Ga3IrCa4 (Pmm2) | r2SCAN meta-GGA | average volume per atom 25 A^3/atom
PuMg4N5 (I4/m) | r2SCAN meta-GGA | ΔEf -1.0 eV atom⁻¹
InGeTe3 (R-3), sheet, 1 layer | r²SCAN+D3(BJ) | cleaving energy 0.3 J/m²
In6IBr5 (C2/m) | r²SCAN+rVV10 | valence-band separation Ev1 − Ev2 0.74 eV
ZrFe2O5 (Cmcm), 600 K | r²SCAN+U | third- to second-order force ratio F3/F2 in percent at classical thermal displacements 21 | four-phonon percentage of the total scattering rate of heat-carrying phonons 18 | tunnelling contribution as a percentage of thermal conductivity 23
Sr2Ru5Ga9 (I4/mmm) | r2SCAN meta-GGA | average net Bader charge per Sr atom 1.26 e | average net Bader charge per Ru atom -0.69 e | average net Bader charge per Ga atom 0.10 e
PbZr3Ba4O12 (Im-3m), ε = +1.6% along [111], all other strain components zero | SevenNet-l3i5 (machine-learned potential) | E(ε) − E(0) 2.936 meV/atom | stress along the uniaxial loading direction (positive for tension) 3.718 GPa
HfCu4Ag (F-43m) | r2SCAN meta-GGA | single-crystal elastic constant C11 245 GPa | single-crystal elastic constant C12 116 GPa | single-crystal elastic constant C44 79.7 GPa
Cu5HfSc4 (P4/mmm) | r2SCAN meta-GGA | spectral extent of optical hyperbolicity 0.00 eV | interband ε2 averaged over 800–2500 nm 28
Co3WSi5 (I-4m2) | HSE06 hybrid DFT | average volume per atom 13 A^3/atom
α-BP3N6, 600 K | r2SCAN meta-GGA | median mean free path of heat carriers 110 nm | thermal-conductivity-weighted median phonon group velocity 5.9 km/s | median τ of heat-carrying phonons 17 ps
C9H21CuIN3 (P-1) | r²SCAN+rVV10 | magnitude of the I quadrupole coupling constant 615 MHz | highest-frequency I NQR line 184 MHz
GaCa5Si2 (I4/mcm) | r2SCAN meta-GGA | ΔEf -0.5 eV atom⁻¹
ordered Ag2Te0.75Se0.25 (P1) | HSE06+SOC | S_undoped(300 K) -523 uV/K | S_undoped(600 K) -274 uV/K | S_undoped(900 K) -199 uV/K
SnNb5TiTe (Pmm2) | r²SCAN+rVV10 (remark: with spin-orbit coupling) | signed distance to the hull of all other phases (positive above) 41 meV/atom
Cd3MgS3Se (P3m1), biaxially strained by -2.4% in the (0001) plane | r2SCAN meta-GGA | min. optical phonon freq. at Γ (imag. as negative) 30.16 cm⁻¹ | direction-averaged optical dielectric constant 5.167 | static refractive index n(0) averaged over directions 2.273
NbO2 (Pa-3) | r2SCAN meta-GGA | average volume per atom 11 A^3/atom [experimental value: NbO2 (I41/a): volume 11.71 Å³/atom (diffraction)]
CuBiBaS2Se (Cmcm) | vdW-DF2 | calculated min. direct gap 1.311 eV
GaIn3Ag4Sr2 (P-4m2) | r2SCAN meta-GGA | absorptive part of the interband relative permittivity at 3 eV 3.7 | absorptive part of the interband relative permittivity at 5 eV 4.2
Mg3Al (P63/mmc) | r2SCAN meta-GGA | K0 48 GPa
BiCaO2Cl (P21/m), 600 K | r2SCAN meta-GGA | median mean free path of heat carriers 7.7 nm | thermal-conductivity-weighted median phonon group velocity 2.0 km/s | median τ of heat-carrying phonons 4.1 ps
AlGa4P3As2 (11-20) surface (R3m), 5.9-Å-thick slab | optB88-vdW | calculated energy gap 0.5 eV
ruthenium(0001)/gallium oxide (11−20) (corundum type) interface | r²SCAN+rVV10 (remark: this method failed a lab check: a work of adhesion's change between two substrates) | work of separation W_sep 2.11 J/m² | work of adhesion (capped at twice the metal surface energy) 2.11 J/m² | contact angle 110 °
ordered Sn0.2Si0.8C (I-4) | PET-OMAD-S (machine-learned potential) | K0 196 GPa
NbCu3Se2S2 (Cmm2) | r2SCAN meta-GGA | Cu-projected mean phonon frequency 130 cm⁻¹ | Nb-projected mean phonon frequency 236 cm⁻¹ | Se-projected mean phonon frequency 159 cm⁻¹ | S-projected mean phonon frequency 272 cm⁻¹
TaAlO4 (I41/a) | r2SCAN meta-GGA | magnitude of the Ta quadrupole coupling constant 1242 MHz | highest-frequency Ta NQR line 266 MHz | zz component of the O electric-field-gradient tensor in its principal axis system -4.80 ×10²¹ V/m² | asymmetry parameter of the electric field gradient at O 0.30 | magnitude of the O quadrupole coupling constant 2.97 MHz | highest-frequency O NQR line 0.875 MHz
Mo3TaTi2 (Cmmm) | r2SCAN meta-GGA | K0 197 GPa
GaNbRh2 (Fm-3m) | r2SCAN meta-GGA | average volume per atom 15 A^3/atom
MnNb2 (P-3m1) | PET-OMat-S (machine-learned potential) (remark: without LO-TO splitting) | highest phonon wavenumber at q = 0 (without LO–TO splitting) 258 cm⁻¹
aluminum(100) (Fm-3m) on top of osmium diphosphide (101) (Pnnm) | r²SCAN+rVV10 | minimum distance across the interface d_min 2.30 Å | interface dipole barrier -0.344 eV
ZrRhIn (P-62m) | r2SCAN meta-GGA | interband ε2 averaged over 800–2500 nm 27
Pb3Se2Br2 (C2/m) | r²SCAN+rVV10 | effective mass of electrons along the crystallographic b axis 0.17 m0 | me* at 11° from the (100) plane normal 0.28 m0 | me* at 11° from c 1.3 m0